DFT results

compound	space group	theory	isochoric molar heat capacity at 50 K [J/(mol K)]	isochoric molar heat capacity at 100 K [J/(mol K)]	isochoric molar heat capacity at 200 K [J/(mol K)]	isochoric molar heat capacity at 298 K [J/(mol K)]	isochoric molar heat capacity at 600 K [J/(mol K)]	isochoric molar heat capacity at 1000 K [J/(mol K)]	experiment
Ba3InRuIrO9	P6_3mc, #186	r2SCAN meta-GGA	76	166	264	309	354	366	-
Cu3Cr8SnS16	R3m, #160	r2SCAN meta-GGA	101	305	538	619	678	692	-
MgHgSe2	Cm, #8	r2SCAN+rVV10	42.8	70.0	89.6	94.8	98.4	99.2	-
BaMoO3	C2221	r2SCAN+U	24.5	51.5	85.5	102.0	118.0	122.0	BaMoO3 (cubic perovskite, Pm-3m): heat capacity = 103.4 J/(mol K) (powder, 298 K, thermal-relaxation calorimetry)
Cr(PO4)F	C2/c, #15	r2SCAN+U	12.6	40.6	87.5	116.2	153.3	165.9	-
CaGa2As2	R-3m, #166	r2SCAN meta-GGA	36.5	80.5	110.5	118.0	123.0	124.0	-
hambergite (Be2(BO3)(OH))	-	r2SCAN meta-GGA	5.6	22.4	61.6	96.0	152.0	176.0	-
Ba2IrO5	Pnma	r2SCAN meta-GGA	44.8	87.2	137.6	163.2	188.0	195.2	-
SnGeO4	I4_1md, #109	r2SCAN meta-GGA	10.2	36.6	80.4	106.8	135.6	144.6	-
PbSbF7	P-1	r2SCAN+rVV10	52.2	103.5	160.2	186.3	213.3	220.5	-
BiRhTiO6	P312	r2SCAN meta-GGA	27.0	70.2	138.6	174.6	209.7	218.7	-
Cu2ZnHfS4	I-42m, #121	r2SCAN meta-GGA	62.4	112.0	164.0	181.6	194.4	197.6	-
InAlCrF6	C2, #5	r2SCAN+U	53.1	96.3	156.6	186.3	213.3	220.5	-
Ba2Cd(BO3)2	C2/m, #12	r2SCAN meta-GGA	50	108	164	195	241	261	-
PrPdZn	P-62m, #189	r2SCAN meta-GGA	39.0	62.1	71.4	73.2	74.4	74.7	-
Na3PtH4	Cmcm, #63	r2SCAN meta-GGA	44.8	83.2	113.6	131.2	161.6	180.0	-
Ba4Cu2Sc2O9	Fmmm, #69	r2SCAN meta-GGA	87	197	309	359	405	416	-
double perovskite Ba2ScNbO6	-	r2SCAN meta-GGA	39	98	171	205	236	244	-
CoTeO4	P2_1/c, #14	r2SCAN+U	11.4	40.8	85.8	110.4	137.4	145.2	-
sodium gallium hydride (NaGaH4)	Cmcm, #63	r2SCAN meta-GGA	27.6	48.0	69.0	84.0	112.2	130.8	-
Rb2YPuO6	Fm-3m, #225	r2SCAN meta-GGA	49	114	183	212	238	245	-
lithium hexafluoroarsenate (LiAsF6)	R-3, #148	r2SCAN meta-GGA	29.6	66.4	122.4	153.6	184.8	194.4	heat capacity = 162.5 J/(mol K) (298.15 K, adiabatic calorimetry)
Rb2Tl2PdO6	C2/m, #12	r2SCAN meta-GGA	65	119	195	230	262	270	-
RhSiTe3	R-3, #148	r2SCAN+rVV10	42.0	80.0	107.5	116.0	122.5	124.0	-
β-NaFeO2-type cadmium germanium nitride (CdGeN2)	-	r2SCAN meta-GGA	14.8	33.2	58.0	73.6	91.2	96.4	-
La(CN2)Br	P2_1/m, #11	r2SCAN meta-GGA	26.0	55.5	82.0	93.5	108.5	116.5	-
SbTe	P-3m1	r2SCAN+rVV10	29.4	42.8	48.0	49.0	49.6	49.8	-
NaLiBeF4	Pnma, #62	r2SCAN meta-GGA	19.6	59.5	109.9	134.4	161.0	169.4	-
neodymium phosphate (NdPO4)	P6_222, #180	r2SCAN meta-GGA	18.0	46.2	80.4	100.8	130.2	141.6	NdPO4 (P21/c): heat capacity = 104.39 J/(mol K) (298 K)
AgMg2InSe4	Cm	r2SCAN+rVV10	75.2	132.0	175.2	188.0	196.8	198.4	-
CrWO3	P2_1/c, #14	r2SCAN+U	12.0	36.0	74.0	95.0	115.5	121.5	-
Pr2SnS5	Pbam	r2SCAN meta-GGA	51.2	115.2	168.8	184.8	196.0	198.4	-